DFT results

## Hf2GeN4 in Imma
BLYP results
remark: doubtful: it includes the strain energy of another functional's geometry
enthalpy of mixing ΔH_mix from the Fd-3m end members Ge3N4 and Hf3N4: 147.0 meV/atom

## WS2 in R3m, no. 160
a calculation of effective masses (r²SCAN on HSE06+D3's structure, without spin-orbit coupling) results
hole effective mass in the lightest direction: 0.51 m_0
hole effective mass in the heaviest direction: 0.77 m_0
splitting between the top two valence bands at the VBM: 2.57 eV
minimum CB to CB+1 separation ΔE_min around the CBM: 1.12 eV
minimum energy spacing between the highest and second-highest valence bands near the band edge: 2.46 eV
observed: WS2 (single layer, P63/mmc): hole mass = 0.4 m_e (monolayer, film, 110 K, ARPES)

## wurtzite InN in P63mc, +4.5% biaxial strain in the (0001) plane, other dimensions held
PET-MAD-S 1.6+D3(BJ) (machine-learned potential) results
E_strain: 58.92 meV/atom
average of the two in-plane principal stresses (tension taken as positive): 12.26 GPa

## In2BP3 in I-4m2, no. 119
PBE+D3 results
wavenumber of the lowest-lying optical phonon at the Brillouin zone centre (negative if imaginary): 50.11 cm-1

## Ti4As3 in I-43d, no. 220
DFT (r2SCAN) results
magnetic moment per atom: 0.0 μ_B/atom

## AlBP2 in P-4m2, no. 115, -1.5% equibiaxial strain in (110)
DFT-PBEsol results
remark: without LO-TO splitting
highest optical phonon frequency at Γ: 676 cm-1

## In2Bi2As3Br3 in Cm, no. 8, nanosheet, number of layers: 2
r²SCAN+D4 results
remark: doubtful
work function Φ: 5.3 eV

## EuSeO3 in P-1, no. 2
hybrid DFT (HSE06) results
calculated direct band gap: 2.59 eV
ρ_calc: 5.04 g/cm3

## γ-TiAl in P4/mmm, -2.4% uniaxial strain along [110]
DFT-PBEsol results
⟨ε⊥⟩: 0.911 %

## SnNiGd in Pnma, no. 62
DFT-PBE results
enthalpy of formation: -0.7 eV atom⁻¹

## MoP in P-6m2, no. 187
DFT (r2SCAN) results
volume: 14 Å3/atom
observed: volume = 14.35 Å³/atom (diffraction)

## tetragonal gamma-AlLiO2
DFT (r2SCAN) results
enthalpy of formation: -3.0 eV atom⁻¹
observed: formation enthalpy = -1190 kJ/mol, or -3.08 eV/atom (298 K, Kubaschewski's thermochemical tables)

## Be2Pd3Np in P6/mmm, no. 191
DFT-PBE results
calculated band gap Eg: 0.0 eV

## NiBa3Si in P-6m2, no. 187
r²SCAN+rVV10 results
enthalpy of formation: -0.2 eV atom⁻¹

## Ta3HfB8 in P6/mmm, no. 191
DFT-PBEsol results
volume: 9 Å3/atom

## GaBP2 in P3m1, no. 156, under 1.5 GPa
r²SCAN+rVV10 results
volume: 15 Å3/atom